| compound | space group | case | experiment | method | result |
|---|---|---|---|---|---|
| A15 Mo$_{3}$Al | Pm$\bar{3}$n | pressurized to 12 GPa | - | PBEsol | density of states within about 0.2 eV of the Fermi level 0.374 states/eV per atom |
| LaLu$_{2}$AcTe$_{6}$ | Amm2 | - | - | GW (G₀W₀@r²SCAN) | calculated band gap 1.09 eV |
| SnSi$_{2}$ | I4$_{1}$/amd | - | - | PET-OMat-S (machine-learned potential) | bulk modulus 63 GPa |
| L12 HfIr$_{3}$ | - | - | volume 15.13 Å³/atom (diffraction) | revPBE | volume 15.8 Å³ per atom |
| thallium tin trichloride | Cc | - | - | r²SCAN+rVV10 | volume 29.7 Å³ per atom |
| CrVO$_{3}$ | R$\bar{3}$ | start: r²SCAN | - | spin-polarised G₀W₀@r²SCAN (with PBEsol+U's spin-orbit coupling added) | splitting of the conduction edge between the spins by G0W0 from r2SCAN with spin-orbit coupling 0.00 eV; margin from the conduction edge up to the lowest empty d level by G0W0 from r2SCAN with spin-orbit coupling 0.00 eV |
| AcBeGe | P6$_{3}$/mmc | - | - | r²SCAN+rVV10 | volume 22.7 Å³ per atom |
| CsAlGe₃O₈ | P1̄ | - | - | r²SCAN+rVV10 | volume 12.2 Å³ per atom |
| NaN3 | Cm | - | - | HSE06 | calculated band gap 4.77 eV |
| ReMn2CuH6 | Fm-3m | - | - | r²SCAN+rVV10 | largest atomic moment 4.14 μB; magnetisation 0.00 T; lead of parallel spins over the best other order -204 meV per magnetic atom |
| 3C-silicon carbide | F$\bar{4}$3m | pressurized to 15 GPa | SiC (β (cubic), F-43m) at ambient pressure: bulk modulus 224 GPa | PBEsol | bulk modulus 277 GPa |
| Yb2Ni7 | R-3m | - | - | the Hubbard-I limit (on PBEsol, with multiplets scaled to measurement) | f ion's valence in the Hubbard-I limit 3; energy to bring an electron from the filled bands into the f shell, in the Hubbard-I limit 0.9 eV |